DFT results

Within r2SCAN, MnPd8Ge2 in C2/m is found to have a computed energy gap of 0.00 eV. Within r2SCAN+D3(BJ), Ca2GaAl in R3m is found to have a computed energy gap of 0.00 eV. MgAgI3 in R-3 was studied in DD-RSH-CAM, where its computed energy gap equals 4.60 eV. monoclinic CaPd2In2 in P21/m was studied in r2SCAN, where its computed energy gap equals 0.00 eV. monoclinic MgZnHfGeO6 in P21/c (NSP calculation) was studied in r2SCAN, where its computed energy gap equals 3.82 eV. Within rev-vdW-DF2, orthorhombic CsGdZnTe3 in Cmcm is found to have a computed energy gap of 0.87 eV. Experimentally, it has an optical gap of 2.13 eV (at an unstated temperature, by optical absorption, on a single crystal). Within GW (G0W0 from r2SCAN), orthorhombic LiHf3NiPd2AlSn2 in Imm2 (start: r²SCAN) is found to have a computed energy gap of 0.81 eV. Within BLYP, Y6WO12 in R-3 is found to have a computed energy gap of 3.14 eV.